monoclinic Li$_2$Sr$_3$Y$_2$Mg$_{11}$N$_{12}$ (C2/m) by r2SCAN+U ΔSCF, scaled to measurement -> estimated lowest 4f→5d absorption energy of Ce³⁺ 1.71 eV
orthorhombic BaLaGaO$_4$ (P2$_1$2$_1$2$_1$) by PBEsol ΔSCF, scaled to measurement -> estimated lowest 4f→5d absorption energy of Ce³⁺ 3.24 eV
Sr-gehlenite (Sr$_2$Al$_2$SiO$_7$) (Cmm2) by r2SCAN+U ΔSCF, scaled to measurement -> estimated lowest 4f→5d absorption energy of Ce³⁺ 3.69 eV
CaAl2S4 (I422) by r2SCAN+U ΔSCF, scaled to measurement -> estimated lowest 4f→5d absorption energy of Ce³⁺ 3.22 eV
tetragonal Ba$_2$CuScO$_4$ (P4/mmm) by r2SCAN+U ΔSCF, scaled to measurement -> estimated lowest 4f→5d absorption energy of Ce³⁺ 2.18 eV
tetragonal tristrontium silicate (Sr$_3$SiO$_5$) (P4/ncc) by r2SCAN+U ΔSCF, scaled to measurement -> estimated lowest 4f→5d absorption energy of Ce³⁺ 3.04 eV
monoclinic LiSr$_2$Mg$_2$ScN$_4$ (P2$_1$/c) by r2SCAN+U ΔSCF, scaled to measurement -> estimated lowest 4f→5d absorption energy of Ce³⁺ 1.82 eV